| formula | symmetry | functional | result | observed |
|---|---|---|---|---|
| CeCoIn5 | P4/mmm | BLYP | stiffness matrix element C33 87.7 GPa; stiffness matrix element C44 23.8 GPa; stiffness matrix element C66 33.6 GPa | - |
| Ge1 La1 Ni1 Sn2 | I4mm | DFT (PBEsol) | stiffness matrix element C33 134.7 GPa; stiffness matrix element C44 34.90 GPa; Drude plasma energy ħω_p averaged over directions 3.978 eV; ħω_p,ab 4.583 eV; free-carrier plasma energy in the c direction 2.337 eV; directionally averaged resistivity–mean free path product 22.46 10⁻¹⁶ Ω m² | - |
| La2NiPtGa4Al8 | I4/mmm | DFT (PBEsol) | stiffness matrix element C33 172.0 GPa; stiffness matrix element C44 65.44 GPa; Poisson's ratio (Voigt–Reuss–Hill average) 0.246; polycrystalline longitudinal elastic wave velocity v_l 5.534 km s⁻¹; transverse acoustic velocity v_T in polycrystalline form 3.210 km s⁻¹; elastic-constant Debye temperature T_D 403.8 K | - |
| galaxite (MnAl2O4) | - | MS2 | stiffness matrix element C33 273 GPa; stiffness matrix element C44 96.0 GPa; stiffness matrix element C66 96.0 GPa | C44 124.9 GPa (single crystal, Brillouin scattering) |
| alpha-BeH2 | - | revTPSS | stiffness matrix element C33 94.3 GPa; stiffness matrix element C44 35.1 GPa; stiffness matrix element C66 25.6 GPa | - |
| Ni2 Pd1 Y4 Zn1 | R-3m | DFT (PBEsol) | stiffness matrix element C33 132.3 GPa; stiffness matrix element C44 32.51 GPa; Poisson's ratio (Voigt–Reuss–Hill average) 0.332; polycrystalline longitudinal elastic wave velocity v_l 4.436 km s⁻¹; transverse acoustic velocity v_T in polycrystalline form 2.226 km s⁻¹; elastic-constant Debye temperature T_D 274.1 K | - |
| rock-salt RbCl | - | HSEsol | stiffness matrix element C33 40.2 GPa; stiffness matrix element C44 5.2 GPa; stiffness matrix element C66 5.2 GPa | C44 4.7 GPa (cubic, 298 K) |
| Pb | Fm-3m | DFT (PBEsol) | stiffness matrix element C33 55.9 GPa; stiffness matrix element C44 19.9 GPa; stiffness matrix element C66 19.9 GPa | C44 14.9 GPa (fcc, single crystal, 298 K) |
| rock-salt KI | - | DFT (PBEsol) | stiffness matrix element C33 29.7 GPa; stiffness matrix element C44 3.5 GPa; stiffness matrix element C66 3.5 GPa | C44 3.64 GPa (ultrasonic pulse technique) |
| Pt3 Se5 Te1 | P3m1 | rVV10 | stiffness matrix element C33 45.38 GPa; stiffness matrix element C44 25.72 GPa; Poisson's ratio (Voigt–Reuss–Hill average) 0.270 | - |